First-principles data

Ca2CuO3 (Immm), -3% uniaxial strain along [100]
functional: DFT (PBEsol)
computed electronic band gap: 0.00 eV
experimental value: unstrained Ca2CuO3 (Immm): band gap 1.7 eV (electron spectroscopy)

Rb₂Li₂PtO₄ (C2/m, #12)
functional: SevenNet-0 (machine-learned potential)
remark: without LO-TO splitting
maximum zone-center phonon frequency (no LO-TO splitting): 656 1/cm

BaPb₂Cl₆ (P-31m, #162)
functional: r²SCAN+rVV10
ρ_calc: 4.14 g/cm³
energy above the convex hull of competing phases: 102 meV per atom
cohesive energy of the solid: 3.70 eV atom⁻¹

luzonite Cu₃AsS₄
functional: DFT (r2SCAN)
DOS at the Fermi level: 0.033 per eV per atom

Hg₃Te₂I₂ (C2/c, #15)
functional: r²SCAN+rVV10
average Bader volume of Hg: 27.2 Å3
average Bader volume of Te: 37.1 Å3
average Bader volume of I: 45.3 Å3

CaB₃O₅(OH) (Pna2₁, #33), (010) facet, outermost layer OH, subsurface O
functional: DFT (r2SCAN)
perpendicular relaxation of the outermost oxygen atoms away from the slab's central plane: -0.25 Å
perpendicular relaxation of the outermost hydrogen atoms away from the slab's central plane: 0.18 Å

Hf3Co2Cu (Cmmm)
functional: DFT (r2SCAN)
unscreened free-carrier plasma energy ħω_p: 4.20 eV
smallest principal Drude plasma energy ħω_p: 3.96 eV
lowest plasmon energy: 15.67 eV
total solar absorptance of an opaque surface: 48 %
fraction of daylight transmitted by a 10-nm-thick film: 30 %
hyperbolic bandwidth: 0.00 eV

tetragonal ZrAl₃ (001)/β-ThCl₄ (001) interface
functional: r²SCAN+rVV10
minimum atom–atom distance between film and substrate: 2.68 Å
interfacial dipole energy: 0.24 eV

MgHg₃S₄ (P-4m2, #115)
functional: hybrid DFT (HSE06)
remark: doubtful: two programs disagree under PBEsol
length of lattice vector c: 11.64 Å

BaRh₂In₅ (Immm, #71)
functional: DFT (r2SCAN)
main component Vzz of the EFG tensor at Ba: 8.08 ×10²¹ V/m²
ηQ(Ba): 0.00
Ba quadrupolar coupling constant CQ (absolute value): 46.1 MHz
highest NQR transition frequency for Ba: 23.1 MHz
main component Vzz of the EFG tensor at Rh: -1.94 ×10²¹ V/m²
ηQ(Rh): 0.48

lead palladium oxide (Imma, #74), n-type carriers
functional: r²SCAN + SOC
remark: The undoped crystal's own electrons and holes change the coefficient by 10 μV/K or more up to 10²⁰ per cm³ at 300 K, up to 10²⁰ at 600 K and up to 10²⁰ at 900 K, and the second set's often at heavier doping and lower temperature too. Those values, of which some even have their sign reversed, hang on the overlap, and on giving electrons and holes the same relaxation time. r2SCAN can close a real gap. HSE06 gives these bands a gap of 0.94 eV
Seebeck coefficient at 600 K and a carrier concentration of 1e+18 cm⁻³: 18 μV/K
Seebeck coefficient at 600 K and a carrier concentration of 1e+19 cm⁻³: -1 μV/K
Seebeck coefficient at 600 K and a carrier concentration of 1e+20 cm⁻³: -140 μV/K
Seebeck coefficient at 600 K and a carrier concentration of 1e+21 cm⁻³: -109 μV/K

Ac₂TeS₂ (P-3m1, #164)
functional: r²SCAN+rVV10 shifted to the HSE06 gap
direct absorption edge (α = 1 μm⁻¹): 3.69 eV
computed onset–gap separation (E_onset − E_gap): 0.60 eV
direct absorption edge (α = 10 μm⁻¹): 3.94 eV
589 nm absorption coefficient due to k-conserving transitions: 0.00 per μm
ideal solar conversion efficiency of a 0.5 micron thick PV cell without phonon-assisted absorption: 0.6 %

NbCrIr₂ (P4/mmm, #123)
functional: r²SCAN + SOC
magnetocrystalline anisotropy constant: 9.84 MJ/m³
magnetic anisotropy energy (MAE): 3.6 meV per magnetic atom

Ba₂PdPt₄Sb₃ (P-4m2, #115)
functional: DFT (r2SCAN)
Drude plasma frequency: 3.82 eV
Fermi-surface rms average of vF: 5.14 ×10⁵ m/s
λ × ρ0: 17.9 ×10⁻¹⁶ Ω m²
lowest plasma frequency ωp: 2.90 eV
maximum plasma frequency: 4.21 eV
ρ0λ along the best axis: 15.0 ×10⁻¹⁶ Ω m²

CrPd₃Au₂ (P2/m, #10)
functional: DFT (PBEsol)
near-Fermi-level density of states (DOS, window half-width ≈ 0.4 eV): 0.900 states/eV per atom
largest local magnetic moment (spin contribution): 3.196 Bohr magnetons

Cs₃PtO₂ (Pnnm, #58)
functional: r²SCAN+rVV10
formation energy relative to the convex hull: 0.0 meV per atom
cohesive energy of the solid: 3.46 eV atom⁻¹
ρ_calc: 6.15 g/cm³
formation enthalpy with spin-orbit coupling: -1.098 eV atom⁻¹